Simulation summary

monoclinic Pd₆AuBi₃ (space group C2/m, monoclinic) was studied in r²SCAN, where its interband ε2 (0.5 eV) equals 67, its interband ε2 (0.75 eV) equals 44, its interband ε2 (1 eV) equals 39, its interband ε2 (1.25 eV) equals 36, its interband ε2 (1.5 eV) equals 30 and its interband ε2 (2 eV) equals 20.
Li3GaH6 (space group P21/c) was studied in r²SCAN, where its electron density of states mass equals 0.55 m_e, its effective density of conduction states at 300 K equals 1e+19 per cm³, its distance to the next conduction band equals 1.43 eV, its hole mass equals 2.1 m_e, its hole density of states mass equals 4.2 m_e and its effective density of valence states at 300 K equals 2.2e+20 per cm³.
tetragonal Zr₂Bi (space group I4/mmm, tetragonal) was studied in r²SCAN (remark: without LO-TO splitting), where its top optical phonon equals 249 cm⁻¹.
orthorhombic Ir₅Si₃ (space group Cmmm, orthorhombic) was studied in PET-OMat-S (machine-learned potential), where its energy of formation equals -0.39 eV per atom.
Within r²SCAN, a (1 0 1̄)-oriented surface of monoclinic Ba₂YAlO₅ (space group P2₁/c, monoclinic) (terminated by half a layer of Ba, with Ba, O, O, YO₂, Al₂O₂, YO₂, O, O, Ba and 2 Ba beneath, from the bulk band edges) is found to have a surface electron affinity of -1.13 eV.
Within r²SCAN, orthorhombic TiIr₆Al₅ (space group Immm, orthorhombic) is found to have an absorption of a small sphere in water (400 to 700 nm) of 11 μm²/μm³ and an absorption of a small sphere in water (700 to 1350 nm) of 4.9 μm²/μm³.
Within PBEsol+D3(BJ), tetragonal MgIn₂Te₄ (space group P4̄2m, tetragonal) is found to have a lowest optical phonon at the zone centre (negative if imaginary) of 42.20 cm⁻¹.
tetragonal LuPO₄ (space group P4/nbm, tetragonal) was studied in MACE-MPA-0+D3(BJ) (machine-learned potential), where its volume equals 10.4 Å³ per atom. In experiments on LuPO4 (I41/amd), the volume is 11.45 Å³/atom (diffraction).